Simulation summary

At the GGA-PBEsol level, N4 Nb1 Ti3 [Pm-3m] shows a lattice constant a of 4.256 Å, a density of 6.300 g/cm³ and a mean distance to the nearest neighbour of 2.128 Å.

At the WC level, Zr2SiN4 [I-42d] shows a theoretical smallest direct gap of 1.450 eV.

At the r²SCAN+D4 level, I3 Li1 [R32] shows a formation energy of -0.6 eV/atom.

According to r²SCAN, antiperovskite Co<sub>3</sub>SnN has a formation energy of 0.1 eV/atom.

At the r²SCAN level, chalcopyrite MgSnP<sub>2</sub> shows a magnetic moment of 0.0 μB/atom.

At the GGA-PBEsol level, Nb1 Pb1 S2 [P6<sub>3</sub>/mmc] shows a volume of 21 Å³/atom.

At the r²SCAN level, H2 Ni1 Ta2 [I4cm] (NSP calculation) shows a volume of 10 Å³/atom.

At the r²SCAN+U, scaled to measurement level, F6 Sn1 Zn1 [R-3] (ion: Mn2+) shows an energy of Mn²⁺'s emission from r2SCAN+U of 2.28 eV.

At the an optimally tuned hybrid with spin-orbit coupling level, Cd2 O4 Pt1 [Pbam] shows a theoretical band gap of 2.1 eV.

At the GGA-PBE level, B4 Ti1 W1 [Immm] shows a formation energy of -0.6 eV/atom.

At the r²SCAN+D4 level, (C<sub>2</sub>H<sub>6</sub>O)<sub>2</sub>(Br<sub>2</sub>) [C2] shows a formation energy of -0.4 eV/atom.

According to PBEsol+DMFT at 600 K with no U on the anions, beta-MnO<sub>2</sub> [P4<sub>2</sub>/mnm] (double counting: following, kelvin: 600) has a magnetic ions' share of the states at the poorer edge of the gap by DMFT, taken as 0 if there is no gap or a wide band sets it of 56 %.

According to the Bethe-Salpeter equation (on r²SCAN's bands), ordered Rb<sub>0.5</sub>Na<sub>0.5</sub>H [P4/nmm] has a binding energy of the lowest singlet exciton by the Bethe-Salpeter equation of 1.131 eV, a height of the first bright exciton above the lowest singlet of 126 meV, a total oscillator strength of the first bright exciton of 4.48 per nm³, a best-polarised oscillator strength of the first bright exciton of 6.7 per nm³ and a height of the lowest singlet exciton above the lowest triplet of 554.9 meV.

According to GGA-PBEsol, ordered In<sub>0.6</sub>Ga<sub>0.4</sub>P [R3m] (biaxial ε<sub>∥</sub> = -3%, (0001) plane) has a strain normal to the (0001) plane of 1.701 %.

At the revPBE level, 2H-CuYO2 [P63/mmc] shows a volume of 16 Å³/atom.

According to r²SCAN, O6 Re1 Ta1 [P4] has a formation energy of -2.3 eV/atom.

According to r²SCAN, Ni1 O4 Rb1 Si1 [Pna2<sub>1</sub>] has a largest spin moment on one atom of 2.000 μB.

At the PET-MAD corrected by r²SCAN, by classical dynamics level, hexagonal KLiSO<sub>4</sub> (remark: an upper limit) shows a log10 of Li's tracer diffusion coefficient (or its upper limit) at 600 K with 2% of its sites empty, in dynamics under a potential corrected by DFT of -7.62 cm²/s and a log ionic conductivity of Li (or its upper limit) at 600 K with 2% of its sites empty of -3.15 log₁₀ of S/cm.

At the r²SCAN level, Al7 Cr1 Ni1 V1 [I4/mmm] shows a volume of 14 Å³/atom.

At the SevenNet-l3i5+D3(BJ) (machine-learned potential) level, a free-standing 2D crystal of Ga1 S1 [R-3m] (4-layer stack) shows a cleavage energy of 0.3 J/m2.

According to r²SCAN, La1 Rh1 Si3 [I4mm] has a resistivity times mean free path, ρλ (along c) of 18.35 10⁻¹⁶ Ω m².

At the PBE force theorem, Monte Carlo level, Co1 Ni2 Pt1 [I4/mmm] (transition: Curie) shows a Curie temperature by the force theorem of 896 K.

According to HSE03, fluorite PrO<sub>2</sub> (under 12 GPa) has a theoretical band gap of 0.0 eV. In experiments on PrO2 (Fm-3m) at ambient pressure, the optical gap is 2.0 eV (from O 2p to Pr 4f states, at an unstated temperature, by diffuse reflectance).

According to r²SCAN, ordered LiI<sub>0.75</sub>Cl<sub>0.25</sub> [Pm-3m] has a theoretical band gap of 4.9 eV.

At the r²SCAN level, ordered CsGeBr<sub>1.5</sub>Cl<sub>1.5</sub> [P1] shows a density of 3.34 g/cm³, an energy above competing phases of 32 meV/atom and a cohesive energy of 3.06 eV/atom.

According to r²SCAN+rVV10, Al1 Sb1 Se2 Te1 [Pnma] has a theoretical least direct gap of 1.33 eV.

According to r²SCAN, TaSeS [R3m] has a width of the hyperbolic range of photon energy of 0.60 eV, a chroma C* of 12, a lightness L* of 50, a redness a* of 3, a yellowness b* of -11 and a least plasma energy over polarisations of 0.54 eV.

According to rev-vdW-DF2, Ca3SnGe2Te6 [Pm] has a density of 5.19 g/cm³ and an energy above competing phases of 28 meV/atom.

According to r²SCAN+rVV10, CaAl2As2 [R-3m] has a density-of-states mass of the electrons of 1.42 mₑ, an electron mass in the lightest direction of 0.25 mₑ, an electron mass in the heaviest direction of 1.50 mₑ, an electrons' distance to the next band at their edge of 0.29 eV, a density-of-states mass of the holes of 0.29 mₑ and a hole mass in the lightest direction of 0.10 mₑ.

According to r²SCAN, In1 N1 Yb2 [Cmcm] (remark: the magnetic order is undecided) has a largest atomic moment of 0.39 μB, a magnetisation of 0.08 T, a size of the spin polarisation at Fermi level of 87 % and a lead of parallel spins over the best other order of -1 meV per magnetic atom.

According to a study of an altermagnet's splitting in HSE06 (with r²SCAN+U's k-mesh correction), NaFeO2 [P41212] has a mean altermagnetic splitting in HSE06 of 0.029 eV.

At the r²SCAN level, O10 Te1 Th2 W1 [P-1] shows a magnetic moment of 0.0 μB/atom.